Computed values

r2SCAN with HSE06 band edges gives an oxygen-site vacancy in BaSr2O3 (space group Immm) (2d site at (0.5, 0, 0.5)) (remark: further charges may be stable) a zero phonon line (hole capture at charge +1) of 2.11 eV, a relaxation energy (hole capture at charge +1) of 0.62 eV, a mean phonon energy (hole capture at charge +1) of 41 meV, a lower bound on the Huang Rhys factor (hole capture at charge +1) of 15.1, a classical barrier to nonradiative capture (hole capture at charge +1) of 0.88 eV and an emission peak if radiative (hole capture at charge +1) of 1.49 eV.
r2SCAN predicts that Fe8GeTe7 (space group P4mm) has a density of 6.00 g/cm³, a cohesive energy of 3.61 eV/atom and a states at Fermi level of 0.266 per eV per atom.
r2SCAN with HSE06 band edges gives a magnesium-on-calcium substitution in rocksalt CaO (space group Fm-3m) (at the allowed chemical potentials that minimize its formation energy) a formation energy with Fermi level at valence band top (charge +2) of 1.25 eV and a formation energy with Fermi level at valence band top (charge 0) of 0.73 eV.
r2SCAN with HSE06 band edges gives Zr vacancy in half-Heusler ZrNiSn (space group F-43m) (in the growth that favours it most) (remark: further charges may be stable) a formation energy with Fermi level at valence band top (charge 0) of 3.48 eV, a formation energy with Fermi level at valence band top (charge -1) of 3.64 eV, a formation energy with Fermi level at valence band top (charge -2) of 4.17 eV, a formation energy with Fermi level at valence band top (charge -3) of 4.82 eV and a formation energy with Fermi level at valence band top (charge -4) of 5.59 eV.
r2SCAN gives the (3 1 0) face of Fe8Ga (space group C2/m) a surface energy of 2.4 J/m2.
r2SCAN predicts that Sr5Ga2Bi (space group I4/mcm) has a states at the Fermi level of 0.37 per eV per atom.
r2SCAN+rVV10 gives NiSnBi (space group R-3m) an absorption of a small sphere in water (400 to 700 nm) of 15 μm²/μm³ and an absorption of a small sphere in water (700 to 1350 nm) of 4.9 μm²/μm³.
r2SCAN predicts that Mg2ZnIn (space group I4/mmm) has a wavelength (dip in reflectance) of 720 nm and a reflectance (dip in reflectance) of 72 %.
r2SCAN predicts that Sr3AuSn3 (space group C2/m) has a states at Fermi level with spin-orbit coupling of 0.28 per eV per atom.
r2SCAN+rVV10 gives Mg2ZrN2 (space group P-3m1) an interband ε2 (0.5 eV) of 22, an interband ε2 (0.75 eV) of 14, an interband ε2 (1 eV) of 13, an interband ε2 (1.25 eV) of 11, an interband ε2 (1.5 eV) of 7.8 and an interband ε2 (2 eV) of 4.1.
r2SCAN+rVV10 gives CO (space group Pnma) a shear modulus of 2 GPa and a Young's modulus of 5 GPa.
r2SCAN with HSE06 band edges predicts that Li on Sr's site in SrBi2Nb2O9 (space group Cmc21) (remark: further charges may be stable) has a transition level above valence band (+1/-1) of 0.76 eV and a transition level below conduction band (+1/-1) of 2.88 eV.
r2SCAN+rVV10 predicts that BaAgSnTe3 (space group P21/m) has a mean Bader basin volume (Ag) of 20.9 Å³, a mean Bader basin volume (Ba) of 28.6 Å³, a mean Bader basin volume (Sn) of 22.9 Å³ and a mean Bader basin volume (Te) of 41.3 Å³.
PBEsol predicts that Hf3Zr2VN6 (space group P3m1) (-1% biaxial strain in the (0001) plane) has a volume of 11 Å³/atom.
r2SCAN+SOC gives LaCu5 (space group F-43m) a density of states within about 0.2 eV of the Fermi level of 0.482 states/eV per atom.
LDA gives Ti2MnIr2CuGa2 (space group P-4m2) a density of states within about 0.2 eV of the Fermi level of 0.324 states/eV per atom.
r2SCAN gives YNiIn2 (space group Cmcm) a superconducting temperature at other mu star (0.10) of 0.00 K and a superconducting temperature at other mu star (0.16) of 0.00 K.
vdW-DF2 gives CaCuAs (space group P63/mmc) a volume of 22 Å³/atom.
In the lab, PdSe2 (layered pentagonal, Pbca) shows a band gap of 0.5 eV (optical transmission and reflection). HSE06 gives cubic PdSe2 a calculated band gap of 0.0 eV.
PET-MAD-S 1.6 (machine-learned potential) gives a platinum-on-iridium substitution in CaZrIr4Si4 (space group P4/mmm) (1 out of 12) a substitution energy of 0.2 eV.
r2SCAN shifted to the HSE06 gap predicts that SrIrO4 (space group C2/c) has a calculated onset above band gap of 0.03 eV, an onset of direct absorption at 10 per μm of 2.16 eV, a direct absorption at 589 nm of 4.2 per μm and an efficiency of an ideal solar cell 0.5 μm thick by direct absorption of 23.4 %.
r2SCAN+rVV10 predicts that Pb3Ga2I8 (space group C2/m) has an electrons per atom (filled shells, I 5p) of 5.2 and a band centre from the valence band top (filled shells, I 5p) of -1.78 eV.
r2SCAN gives K2Cu3CdF12 (space group R-3m) a spin polarisation of current of -62 %.
HSE06 gives chalcopyrite ZnSnAs2 (space group I-42d) (under biaxial strain of -1% in the (001) plane) a lowest optical phonon at the zone centre (negative if imaginary) of 65.42 cm⁻¹.